SnZnSe2 (space group R3m) was studied in DFT-HSE06, where its mean electron mass equals 0.15 m_e. amorphous Si0.66La0.22Al0.12O0.99N0.56 was studied in DFT-r2SCAN (remark: a learned potential made the glass), where its formation energy equals -2.401 eV/atom. LaBa3 (space group P-6m2, hexagonal) (at the lattice parameters of Ba3Sr) was studied in DFT-r2SCAN, where its density of states within about 0.2 eV of the Fermi level equals 1.865 states/eV per atom, its Drude plasma energy (mean over directions) equals 2.013 eV, its Drude plasma energy (in the basal plane) equals 2.102 eV, its Drude plasma energy (along c) equals 1.823 eV, its resistivity times mean free path, ρλ (mean over directions) equals 28.18 10⁻¹⁶ Ω m² and its resistivity times mean free path, ρλ (in the basal plane) equals 24.80 10⁻¹⁶ Ω m². Nb2O5 (space group C2/m, monoclinic) was studied in DFT-HSE06, where its calculated least direct gap equals 4.29 eV, its calculated band gap with spin-orbit coupling equals 4.14 eV, its density equals 3.55 g/cm³ and its energy above competing phases equals 84 meV/atom. As measured, Nb2O5 (orthorhombic T-phase, Pbam) has a band gap of 3.42 eV (powder, UV-vis spectroscopy). As measured, Nb2O5 (orthorhombic, Pbam) has a band gap of 3.5 eV. As measured, Nb2O5 (phase not stated) has a density of 4.55 g/cm³. SnZn2Pt9 (space group P4/mmm, tetragonal) was studied in DFT-r2SCAN (remark: metallic, and in good metals electrons carry most of the heat), where its bulk over shear modulus equals 3.12, its longitudinal sound speed equals 4.25 km/s, its transverse sound speed equals 2.01 km/s, its mean sound speed equals 2.27 km/s, its Debye temperature equals 272 K and its minimum lattice thermal conductivity equals 0.75 W/(m K). Within DFT-r2SCAN, ScNi6Cu6 (space group Immm) is found to have a resistivity times mean free path along worst axis of 16.1 ×10⁻¹⁶ Ω m². Within r2SCAN with HSE06 band edges, Be_B in BaHfB2O6 (space group R-3c, rhombohedral) (remark: further charges may be stable) is found to have a transition level above valence band (0/-1) of 1.35 eV and a transition level below conduction band (0/-1) of 5.24 eV. Within DFT-r2SCAN, ThNaK2F8 (space group Pmmm, orthorhombic) is found to have an energy above hull of 45 meV/atom, a cohesive energy of 4.69 eV/atom, a density of 4.11 g/cm³ and a formation energy with spin-orbit coupling of -3.375 eV/atom. Within r2SCAN with HSE06 band edges, Nb_Hf in HfInCuS4 (space group Imma, orthorhombic) is found to have a zero phonon line (hole capture at charge 0) of 0.88 eV, a relaxation energy (hole capture at charge 0) of 0.20 eV, a mean phonon energy (hole capture at charge 0) of 32 meV, a lower bound on the Huang Rhys factor (hole capture at charge 0) of 6.2, a classical barrier to nonradiative capture (hole capture at charge 0) of 0.58 eV and an emission peak if radiative (hole capture at charge 0) of 0.68 eV. Within DFT-r2SCAN, InCo6Ti5 (space group Cmmm, orthorhombic) is found to have a plasma frequency of 2.40 eV, a rms Fermi velocity of 2.85 ×10⁵ m/s, a resistivity times mean free path of 26.6 ×10⁻¹⁶ Ω m², a lowest plasma frequency of 2.07 eV, a highest plasma frequency of 2.74 eV and a resistivity times mean free path along best axis of 21.6 ×10⁻¹⁶ Ω m². ordered BaW0.5Mo0.5O4 (space group I-4, tetragonal) was studied in DFT-r2SCAN, where its electron Frohlich coupling equals 6.20, its hole Frohlich coupling equals 7.85 and its mean longitudinal polar phonon equals 39 meV. RuNb4 (space group C2/m, monoclinic) was studied in DFT-r2SCAN, where its lattice constant a equals 7.948 Å, its lattice constant b equals 4.589 Å, its lattice constant c equals 5.351 Å, its density equals 9.254 g/cm³, its mean distance to the nearest neighbour equals 2.761 Å and its mean distance from Nb to its 8 nearest neighbours equals 2.810 Å.